Task: estimate the r2SCAN+rVV10 result for C10H7N5O2 in Cc, No. 9.
Answer: shear modulus G 6.4 GPa, elastic modulus 16.5 GPa, Poisson's ratio (μ) 0.30, crystallographic density D_x 1.57 g/cm³, K 12.6 GPa and universal elastic anisotropy (A_U) 2.2

Q: What does DFT (r2SCAN) give for CuAl in C2/m?
A: The shear modulus G is 57.7 GPa, the elastic modulus is 151 GPa, the Poisson's ratio (μ) is 0.31, the crystallographic density D_x is 5.74 g/cm³, the K is 131 GPa and the universal elastic anisotropy (A_U) is 0.60.
Experiment gives CuAl (body-centred orthorhombic) a Young's modulus of 138 GPa. Experiment gives CuAl (η, C2/m) a density of 5.31 g/cm³.

Task: estimate the r2SCAN+D4 result for Y2Se3 in R-3m, No. 166.
Answer: shear modulus G 16 GPa and elastic modulus 39 GPa

Task: estimate the DFT (r2SCAN) result for DyCl3 in C2/m, No. 12.
Answer: shear modulus G 4 GPa and elastic modulus 11 GPa

Task: estimate the DFT (r2SCAN) result for Ta4FeRh in P4/mcc, No. 124.
Answer: shear modulus G 67.4 GPa, elastic modulus 184 GPa, Poisson's ratio (μ) 0.36, crystallographic density D_x 15 g/cm³, K 223 GPa and universal elastic anisotropy (A_U) 0.28

Task: estimate the DFT (r2SCAN) result for CsAlSiO4 in Pna21, No. 33.
Answer: shear modulus G 29.1 GPa, elastic modulus 73.5 GPa, Poisson's ratio (μ) 0.26, crystallographic density D_x 3.65 g/cm³, K 48.8 GPa and universal elastic anisotropy (A_U) 2.5
When it is measured, the bulk modulus is 42 GPa (293 K, synchrotron powder diffraction to 10 GPa).

Q: What does r2SCAN+rVV10 give for Ba3Au4Sb2 in C2/m?
A: The shear modulus G is 24.9 GPa, the elastic modulus is 64.6 GPa, the Poisson's ratio (μ) is 0.30, the crystallographic density D_x is 8.96 g/cm³, the K is 50.9 GPa and the universal elastic anisotropy (A_U) is 0.26.

Task: estimate the DFT (r2SCAN) result for CaMgSn in P21/m.
Answer: shear modulus G 36.1 GPa, elastic modulus 85.2 GPa, Poisson's ratio (μ) 0.18, crystallographic density D_x 3.77 g/cm³, K 44.2 GPa and universal elastic anisotropy (A_U) 0.02

Task: estimate the r2SCAN+rVV10 result for Sr5In2Bi6 in Pbam, No. 55.
Answer: shear modulus G 21 GPa and elastic modulus 52 GPa

Q: What does DFT (r2SCAN) give for ScZr3Co8 in R3m, No. 160?
A: The shear modulus G is 74.8 GPa, the elastic modulus is 194 GPa, the Poisson's ratio (μ) is 0.30, the crystallographic density D_x is 7.90 g/cm³, the K is 159 GPa and the universal elastic anisotropy (A_U) is 0.41.

Task: estimate the DFT (r2SCAN) result for Th2In in I4/mcm, No. 140.
Answer: shear modulus G 28.1 GPa, elastic modulus 74.0 GPa, Poisson's ratio (μ) 0.32, crystallographic density D_x 10.4 g/cm³, K 68.2 GPa and universal elastic anisotropy (A_U) 0.25

Task: estimate the DFT (r2SCAN) result for Y3Mg3PdAg2 in P-62m, No. 189.
Answer: shear modulus G 17.9 GPa, elastic modulus 49.2 GPa, Poisson's ratio (μ) 0.37, crystallographic density D_x 5.32 g/cm³, K 65.5 GPa and universal elastic anisotropy (A_U) 0.99